Calculated properties

CsBaFe2Br8 (P1) / hybrid DFT (HSE06) / highest Fe on-site moment magnitude within atom-centered spheres: 3.92 μB / highest Br on-site moment magnitude within atom-centered spheres: 0.16 μB
Sc3InS6 (No. 146) / hybrid DFT (HSE06) / formation energy per atom: -1.74 eV per atom
KCuAsO4 (No. 82) / r²SCAN+U / formation energy relative to the convex hull: 73 meV atom⁻¹ / theoretical density: 3.58 g/cm^3
Cs4Y3UTe8 (No. 166) / r²SCAN+rVV10 / electron effective mass for density of states calculations: 0.67 m₀ / effective density of states for electrons at T = 300 K: 1.4e+19 cm^-3 / gap to the next-higher conduction band in the same spin channel: 0.00 eV / separation between E_c↑ and E_c↓: 0.09 eV / hole effective mass: 8.2 m₀ / hole DOS effective mass: 3.4 m₀
amorphous Ge0.79Bi0.21O1.895 / r²SCAN+rVV10 (remark: a learned potential made the glass) / minimum thermal conductivity at 300 K (Cahill-Pohl model): 0.64 W/mK / high-T Cahill-Watson-Pohl minimum thermal conductivity: 0.67 W/mK / v_L: 3.50 km s⁻¹ / shear wave velocity: 2.00 km s⁻¹
TcCo3 (No. 194) / DFT (r2SCAN) / G: 118 GPa / modulus of elasticity in tension: 301 GPa
Al2GeTe (No. 122) / r²SCAN with spin–orbit coupling / thermoelectric power of the undoped crystal at 600 K: -168 μV/K / thermoelectric power of the undoped crystal at 900 K: -111 μV/K
Zr2Fe3Co (No. 166) / r²SCAN+rVV10 / atomic volume: 14.6 Å³/atom
Gd0.375Bi0.625VO4 (No. 141), random mixed crystal / DFT (r2SCAN) / E_mix: 1.2 meV atom⁻¹ / regular solution parameter Ω: 0.031 eV per shared site / theoretical density: 5.97 g/cm^3 / excess volume relative to Vegard's law: 0.0 %
CuCoIrO6 (P31c) / r²SCAN+U / separation of the two highest valence bands in the VBM spin channel: 0.06 eV
Zn4Ga4Al3 (P-1) / DFT (r2SCAN) / formation energy per atom: 0.08 eV per atom
NdRh2P2 (No. 129) / DFT (r2SCAN) / average partial charge on neodymium by Bader partitioning: 1.63 e / average partial charge on rhodium by Bader partitioning: -0.39 e / average partial charge on phosphorus by Bader partitioning: -0.42 e
ZnMn2GaO6 (P1) / hybrid DFT (HSE06) / ion-clamped dielectric constant: 6.09 / refractive index: 2.47 / optical birefringence: 0.084 / below-gap reflectance: 0.179 / electronic dipole polarizability: 14.8 Å³ per formula unit
Hf3Al2 (P42/mnm) / DFT (r2SCAN) / ρλ along the worst axis: 22.8 ×10⁻¹⁶ Ω m²
InVO4 (Cmcm), at 5 GPa / PET-MAD-S 1.6+D3(BJ) (machine-learned potential) / atomic volume: 12.6 Å³/atom; vs lab value: InVO4 (Cmcm) at ambient pressure: volume = 13.53 Å³/atom (diffraction)
MgCdTe2 (P-4m2) / r²SCAN+rVV10 / average electron effective mass: 0.16 m₀
chalcopyrite CuInS2 / r²SCAN+rVV10 / calculated VBM–CBM gap: 0.36 eV; vs lab value: band gap = 1.53 eV (chalcopyrite, single crystal, 300 K, spectroscopic ellipsometry)
Rb3NaIrO4 (No. 15) / DFT (r2SCAN) / rubidium 4p occupation number per atom: 5.9 / occupied Rb 4p band center relative to the valence band maximum: -11.12 eV / iridium 5d occupation number per atom: 6.7 / occupied Ir 5d band center relative to the valence band maximum: -3.72 eV / oxygen 2p occupation number per atom: 5.1 / occupied O 2p band center relative to the valence band maximum: -2.83 eV
perovskite SrTaO2N (I4/mcm) / DFT (r2SCAN) / theoretical density: 8.07 g/cm^3 / energy relative to the most stable decomposition products: 48 meV atom⁻¹ / cohesive energy (E_coh): 6.67 eV per atom
ordered Cd0.2Zn0.8Te (No. 82) / PET-OMat-S (machine-learned potential) / lowest zone-center optical phonon frequency (negative if imaginary): 51.21 1/cm
MgAl7 (No. 225) / DFT (r2SCAN) / free-carrier plasma energy without interband screening: 10.03 eV / lowest plasmon energy: 15.51 eV / localized surface plasmon resonance quality factor −ε_1/ε_2 at 633 nm: 1.2 / solar absorptance at zero transmittance: 12 % / luminous transmittance of a 10 nm thick film: 7 % / mean imaginary dielectric constant ε₂ due to interband transitions at wavelengths of 800 to 2500 nm: 65
PbUO4 (Pbcm), Cl on O's site, site 8e at 0.3 0.09 0.58, in the growth that favours it most / r²SCAN with HSE06 band edges / formation energy at the VBM for charge state +1: -0.23 eV / formation energy at the VBM for charge state 0: 1.45 eV
PdPtSi (No. 216) / DFT (LDA) / formation energy per atom: -0.72 eV per atom
Sr2YbCu2O4Cl2 (No. 139) / hybrid DFT (HSE06) / calculated VBM–CBM gap: 0.00 eV
amorphous SiAlOxNy (Si:Al = 51:49, O:N = 49:51) / r²SCAN+rVV10 (remark: a learned potential made the glass) / density (d): 2.950 g/cm^3 / modulus of elasticity in tension: 174.633 GPa / average cation CN: 4.092 / average bond length: 1.772 Å / formation energy relative to the pure elements: -2.045 eV per atom
Co2RuGaC (P4/mmm) / DFT (r2SCAN) / magnitude of e²qQ/h at the Ru site: 103 MHz / maximum ruthenium nuclear quadrupole resonance (NQR) frequency: 30.9 MHz / main component V_zz of the EFG tensor at Ga: 4.16 ×10²¹ V/m² / quadrupole asymmetry parameter for gallium: 0.00 / magnitude of e²qQ/h at the Ga site: 17.2 MHz / maximum gallium nuclear quadrupole resonance (NQR) frequency: 8.61 MHz
(100) Mo4Co2C surface (No. 227), 2 Co termination above Mo / DFT (r2SCAN) / E_vac − E_F: 4.52 eV
Y2Rh5InB2 (No. 127) / DFT (r2SCAN) / indium 5p occupation number per atom: 2.2 / E_F-referenced center of mass of the occupied In 5p partial DOS: -3.07 eV / boron 2p occupation number per atom: 2.4 / E_F-referenced center of mass of the occupied B 2p partial DOS: -4.09 eV
BaSO4 (No. 62) / DFT (r2SCAN) / root-mean-square displacement of Ba along one axis at 298 K: 0.106 Å / root-mean-square displacement of S along one axis at 298 K: 0.096 Å / root-mean-square displacement of O along one axis at 298 K: 0.133 Å
CaPdSn6 (No. 38) / DFT (r2SCAN) / CIELAB lightness L*: 88 / redness (a*): 0.00 / CIELAB b*: 1 / C* (CIELAB color): 1
Rb2BaCdBr6 (No. 14) / r²SCAN+rVV10 / formation energy per atom: -1.84 eV per atom
BaRhZnIn (No. 160) / DFT (r2SCAN) / real part of the dielectric function at 633 nm: -12 / imaginary part of the dielectric constant at a wavelength of 633 nm: 14